Simulation summary

formula; space group; system; theory; calculated energy gap [eV]; observed
Na2BaSrBr6; R3; -; DFT-HSE06; 5.64; -
Ta3NbN4O4; C2; -; PBE0; 3.14; -
orthorhombic As2O5; -; -; DFT-r2SCAN; 2.52; -
Sn3Ge11; R3m; -; DFT-PBEsol; 0.00; -
C6H8N10O10; P-1; -; r²SCAN+D3(BJ); 2.60; -
GdFe5Si3; P4/mmm; -; DFT-r2SCAN; 0.00; -
PtAuAg2; R-3m; 1 + 1 superlattice; vdW-DF-C09; 0.00; -
Hg5Pb; Pmmn; -; DFT-PBEsol; 0.00; -
Sn2TcO6; P-31m; -; DFT-r2SCAN; 1.36; -
CsCrSO6; P312; spins parallel; GAM; 0.00; -
SrPbWO6; P312; -; HLE17; 1.77; -
CsAg3Br6; P1; -; DFT-HSE06; 0.07; -
KPb5ScO12; C2/m; -; DFT-r2SCAN; 1.15; -
Ti2WC3; C2/m; -; DFT-r2SCAN; 0.00; -
Mg3Ta2O8; Cmce; -; DFT-HSE06; 6.30; -
CuInTe2; Pmn21; -; r²SCAN+rVV10; 0.00; CuInTe2 (I-42d): band gap 0.95 eV